Simulation summary

calcite-type vanadium borate (temperature: 300, grain: 50) was studied in Boltzmann equation in PET-OMat, on a structure that the potential relaxed and DFT didn't (remark: without scattering by spins), where its Tr(κ_L)/3 at 300 K (BTE, ML interatomic potential) equals 30.94 W m⁻¹ K⁻¹, its lattice thermal conductivity along the most conductive direction at 300 K from the Boltzmann transport equation with a machine-learned potential equals 31.75 W m⁻¹ K⁻¹, its Boltzmann-transport lattice thermal conductivity κ_l along the poorest-conducting direction at 300 K from a machine-learned force field equals 29.32 W m⁻¹ K⁻¹, its max-to-min anisotropy ratio of the phonon thermal conductivity at 300 K from BTE calculations with a machine-learned force field equals 1.08, its orientation-averaged phonon thermal conductivity at 300 K excluding phonon-isotope scattering (BTE with MLIP force constants) equals 31.22 W m⁻¹ K⁻¹ and its phonon thermal conductivity along a at 300 K from the BTE with MLIP force constants equals 31.75 W m⁻¹ K⁻¹.
Within Boltzmann equation in PET-MAD, on a structure that the potential relaxed and DFT didn't, ZnGa2SiN4 (I-42m, tetragonal) (temperature: 300) is found to have a Tr(κ_L)/3 at 300 K (BTE, ML interatomic potential) of 74.23 W m⁻¹ K⁻¹, a lattice thermal conductivity along the most conductive direction at 300 K from the Boltzmann transport equation with a machine-learned potential of 76.39 W m⁻¹ K⁻¹, a Boltzmann-transport lattice thermal conductivity κ_l along the poorest-conducting direction at 300 K from a machine-learned force field of 69.89 W m⁻¹ K⁻¹, a max-to-min anisotropy ratio of the phonon thermal conductivity at 300 K from BTE calculations with a machine-learned force field of 1.09, an orientation-averaged phonon thermal conductivity at 300 K excluding phonon-isotope scattering (BTE with MLIP force constants) of 80.65 W m⁻¹ K⁻¹ and a MLIP-predicted mean relative line width of the phonon modes at 300 K from the Peierls-Boltzmann equation of 0.48 %.
Within Boltzmann equation in PET-OMat, on a structure that the potential relaxed and DFT didn't, AlMoO3 (C2/m) (temperature: 300) is found to have a Tr(κ_L)/3 at 300 K (BTE, ML interatomic potential) of 36.86 W m⁻¹ K⁻¹, a lattice thermal conductivity along the most conductive direction at 300 K from the Boltzmann transport equation with a machine-learned potential of 51.00 W m⁻¹ K⁻¹, a Boltzmann-transport lattice thermal conductivity κ_l along the poorest-conducting direction at 300 K from a machine-learned force field of 24.48 W m⁻¹ K⁻¹, a max-to-min anisotropy ratio of the phonon thermal conductivity at 300 K from BTE calculations with a machine-learned force field of 2.08, an orientation-averaged phonon thermal conductivity at 300 K excluding phonon-isotope scattering (BTE with MLIP force constants) of 39.16 W m⁻¹ K⁻¹ and a MLIP-predicted mean relative line width of the phonon modes at 300 K from the Peierls-Boltzmann equation of 0.56 %.
yttrium phosphate (I4_1/amd, tetragonal) (temperature: 300) was studied in Boltzmann equation in PET-MAD, on a structure that the potential relaxed and DFT didn't, where its Tr(κ_L)/3 at 300 K (BTE, ML interatomic potential) equals 16.54 W m⁻¹ K⁻¹, its lattice thermal conductivity along the most conductive direction at 300 K from the Boltzmann transport equation with a machine-learned potential equals 24.11 W m⁻¹ K⁻¹, its Boltzmann-transport lattice thermal conductivity κ_l along the poorest-conducting direction at 300 K from a machine-learned force field equals 12.75 W m⁻¹ K⁻¹, its max-to-min anisotropy ratio of the phonon thermal conductivity at 300 K from BTE calculations with a machine-learned force field equals 1.89, its orientation-averaged phonon thermal conductivity at 300 K excluding phonon-isotope scattering (BTE with MLIP force constants) equals 16.57 W m⁻¹ K⁻¹ and its MLIP-predicted mean relative line width of the phonon modes at 300 K from the Peierls-Boltzmann equation equals 0.96 %. In the lab, YPO4 (I41/amd) shows a thermal conductivity of 12.02 W/(m K) (polycrystal, 98% dense, 293 K, from thermal diffusivity and specific heat).
CaGa2P2 (R-3m, rhombohedral) (temperature: 300) was studied in Boltzmann equation in PET-MAD, on a structure that the potential relaxed and DFT didn't, where its Tr(κ_L)/3 at 300 K (BTE, ML interatomic potential) equals 9.70 W m⁻¹ K⁻¹, its lattice thermal conductivity along the most conductive direction at 300 K from the Boltzmann transport equation with a machine-learned potential equals 9.92 W m⁻¹ K⁻¹, its Boltzmann-transport lattice thermal conductivity κ_l along the poorest-conducting direction at 300 K from a machine-learned force field equals 9.27 W m⁻¹ K⁻¹, its max-to-min anisotropy ratio of the phonon thermal conductivity at 300 K from BTE calculations with a machine-learned force field equals 1.07, its orientation-averaged phonon thermal conductivity at 300 K excluding phonon-isotope scattering (BTE with MLIP force constants) equals 9.92 W m⁻¹ K⁻¹ and its MLIP-predicted mean relative line width of the phonon modes at 300 K from the Peierls-Boltzmann equation equals 1.00 %.